Computed values

- PbTh (Fm-3m, cubic): PBEsol with the coupling to phonons Sommerfeld coefficient γ 1.63 mJ/(mol K²)
- Al2GaAs3 (P3m1, trigonal), in the GaAl2P3 lattice: DFT-HSE06 theoretical smallest direct gap 2.608 eV
- GeSiC2 (R3m), +3% biaxial strain in the (0001) plane: DFT-PBEsol energy relative to the unstrained cell 29.30 meV/atom, mean in-plane stress, positive in tension 12.91 GPa
- U2RhC2 (I4/mmm): DFT-r2SCAN bulk modulus 165 GPa
- zincblende ZnS, ε_biax = +2.4% in the (001) plane: DFT-PBEsol volume 19 Å³ per atom; vs experimental value: unstrained ZnS (F-43m): volume = 19.84 Å³/atom (diffraction)
- full-Heusler SnNi2Ti: DFT-PBEsol density of states within about 0.2 eV of the Fermi level 0.651 states/eV per atom, mean Fermi velocity 3.118 10⁵ m/s, shear modulus (Hill average) 41.51 GPa, Young's modulus (Hill average) 115.4 GPa, elastic constant C11 194.4 GPa, elastic constant C12 163.8 GPa
- SnAuAg (R3m, rhombohedral): DFT-PBEsol formation energy 0.0 eV per atom
- AuNaSe (I4/m, tetragonal): DFT-r2SCAN density 5.58 g/cm³, cohesive energy 3.03 eV/atom
- Ca2NI (R-3m): DFT-PBE density 3.97 g/cm³, cohesive energy 3.77 eV/atom
- AlCu2Mg (P63/mmc, hexagonal): DFT-r2SCAN width of the hyperbolic range of photon energy 0.23 eV, chroma C* 11, lightness L* 87, redness a* -8, yellowness b* 8, least plasma energy over polarisations 6.12 eV
- CoK2H5 (Immm, orthorhombic): DFT-r2SCAN density 2.12 g/cm³, cohesive energy 2.39 eV/atom
- Ti6ScCl16 (P-3m1, trigonal): r2SCAN+rVV10 formation energy -2.0 eV per atom
- InBiRa2O5 (Cc, monoclinic): DFT-r2SCAN volume 20 Å³ per atom
- K2Te3 (Immm, orthorhombic): r2SCAN with spin-orbit coupling spin splitting at the valence edge in r2SCAN 0.000 meV, Rashba coefficient of the valence edge in r2SCAN 0.00 eV Å, spin splitting at the conduction edge in r2SCAN 0.000 meV, Rashba coefficient of the conduction edge in r2SCAN 0.00 eV Å, valley splitting of the valence edge in r2SCAN 0.000 meV
- wurtzite BP: DFT-PBEsol elastic constant C13 28.29 GPa, elastic constant C33 464.4 GPa, elastic constant C44 133.7 GPa, Poisson's ratio (Hill average) 0.135, Vickers hardness (empirical estimate) 24.72 GPa, longitudinal speed of sound in a polycrystal 11.37 km/s; vs experimental value: BP (F-43m): Poisson's ratio = 0.15 (polycrystal, derived from nanoindentation modulus and X-ray bulk modulus), Vickers hardness = 33 GPa (indentation)
- MoLi2NF5 (P-1, triclinic): DFT-r2SCAN formation energy -2.6 eV per atom